We ran r2SCAN on ordered Ba0.125Sr0.875 (Fm-3m, no. 225) and found that its d(log moment)/d(log volume) is 0.17 and its B is 11.6 GPa.
We ran r2SCAN on B2BiCaO6 (R-3, no. 148) (at 600 K) and found that its frequency below which phonons contribute 50% of κ_L in 100 nm grains is 68 1/cm and its frequency below which phonons contribute 90% of κ_L in 100 nm grains is 198 1/cm.
Experimentally, BO4P (I-4) at ambient pressure has a volume of 10.38 Å³/atom (diffraction). When cristobalite-like BO4P (at 12 GPa) is calculated with r2SCAN, the V/N is 9.0 A^3/atom.
When amorphous Si54Mg26Ti20 oxide is calculated with r2SCAN+rVV10 (remark: a learned potential made the glass), the average BEC of Mg is 2.13 e, the average BEC of O is -1.83 e, the average BEC of Si is 3.37 e and the average BEC of Ti is 4.09 e.
When Sr4SnTe5 (I4/mmm) is calculated with r2SCAN, the lowest optical phonon frequency at Γ (imaginary shown as negative) is -73.93 1/cm.
When CoGaPd (Pnma, no. 62) (double counting: fixed, bands: pbesol, kelvin: 600) is calculated with PBEsol+DMFT at 600 K with a fixed double counting, the magnetic-ion character at the poorer band edge in DMFT, set to 0 if gapless or if a wide band determines the gap is 0.00 %.
We ran r2SCAN with HSE06's shift on Si0.58Al0.42O1.13N0.44 glass (remark: a learned potential made the glass) and found that its calculated band gap energy by the Tauc method is 5.597 eV and its refractive index at 633 nm is 1.722.
We ran r2SCAN on F6RbRhTl (P312, no. 149) and found that its E_above_hull is 65 meV atom⁻¹, its cohesive energy (E_coh) is 3.64 eV/atom, its density ρ is 4.68 g/cm3 and its formation energy per atom including spin-orbit coupling is -2.119 eV/atom.